According to r2SCAN+U, Li5CrCl8 [Cmmm] has a valence-band effective DOS at 300 K of 2e+20 per cm³, an energy separation to the next valence band of the same spin of 0.07 eV and an energy spacing ΔE between the α- and β-spin valence-band tops of 0.21 eV.
According to r2SCAN's bands with HSE06's correction to the gap (with spin-orbit coupling), Sr3As4 [Fdd2] (temperature: 900, carriers: holes, doping: 19) has a calculated E_g (with SOC) of 1.15 eV.
At the r2SCAN+U level, CoMn2SiO4 [Cm] shows a ratio of bulk to shear moduli (K/G) of 3.56, a longitudinal speed of sound of 5.71 km s⁻¹, a transverse acoustic velocity of 2.58 km s⁻¹, an average elastic wave velocity v_m of 2.91 km s⁻¹, a Debye temperature (Θ_D) of 376 K and a minimum lattice thermal conductivity of 1.1 W/m·K.
At the r²SCAN level, CuInCr4S8 [R3m] shows an unsigned quadrupole coupling constant (QCC) of In of 30.9 MHz and a max. NQR freq. (In) of 5.14 MHz.
According to r2SCAN+rVV10, CaBi4S7 [Cm] has a m_e*[010] of 0.16 m₀, an electron effective mass along a of 0.27 m₀ and an electron effective mass perpendicular to the ab plane of 48 m₀.
According to HSE06, Sr3MgAs6O18I2 [P3] has a calculated E_g^dir of 3.73 eV.
At the r²SCAN level, tellurium [R-3] shows a volume of 36.8 Å³ per atom. Measurements on Te (P3221) find a volume of 33.77 Å³/atom (diffraction).
At the r2SCAN with HSE06 band edges level, a N_O center in Sr2TiO3F2 [P4/nmm] (defect at 4f (0.75, 0.25, 0.29), synthesis conditions under which it forms most readily) (remark: further charges may be stable) shows a formation energy in the 0 charge state with the Fermi level at the valence band maximum of 1.87 eV and a formation energy in the -1 charge state with the Fermi level at the valence band maximum of 3.72 eV.